Calculated properties

Calculations on Ba₂O₆SbTl [Fm-3m, no. 225] with r2SCAN meta-GGA yield a ΔE for O₂ release of 3.12 eV per molecule and a mass loss as O₂ in the first decomposition step of 2.3 %.
Calculations on AlB2-type magnesium diboride [P6/mmm, no. 191] (-2.4% biaxial strain in the (11-20) plane, other dimensions held) with r2SCAN meta-GGA yield a lowest zone-center optical phonon frequency (negative if imaginary) of 366.3 cm⁻¹, an electron-phonon coupling strength λ of 0.619 and a 300 K electron mean free path of 21.81 nm. In the lab, unstrained MgB2 (P6/mmm) shows an electron–phonon coupling constant of 0.89 (polycrystal, 87.7% dense, by McMillan's formula, McMillan formula with Tc = 39 K).
With r2SCAN+rVV10, we obtain for KCaBi [F-43m] an atomic volume of 40.4 Å3/atom.
Calculations on AlBP₂ [R3m, no. 160] with DFT (PBEsol) (remark: without LO-TO splitting) yield a top zone-centre optical mode of 706 cm⁻¹.
Calculations on a free-standing 2D crystal of HfSSe [P2₁/m, no. 11] (3 layers) with r2SCAN+D3(BJ) yield a cleavage energy E_cl of 0.34 J/m^2.
With r2SCAN+D4, we obtain for AlHg₃I₄ [P-1, no. 2] a ρ_calc of 6.16 g/cc and an energy relative to competing phases of 23 meV/atom.
Calculations on Cu₂LiSn [P6₃/mmc, no. 194] with r2SCAN+rVV10 yield a charge-current spin polarization P_j (majority spin positive) of 0.0 %, a √⟨v_F²⟩ of 10.02 10⁵ m/s, a lowest intraband plasma frequency over all polarization directions of 6.03 eV, a ρλ of 13.5 10⁻¹⁶ Ω m², a ρλ along the best axis of 13.0 10⁻¹⁶ Ω m² and a product of bulk resistivity and mean free path along the least favourable axis of 13.8 10⁻¹⁶ Ω m².
Calculations on NiAs-type ScTe [P63/mmc] with r2SCAN+rVV10, for the best-conducting or the mean polarisation yield a lowest plasmon energy ħω_p (highest-conductivity or averaged polarization) of 7.66 eV.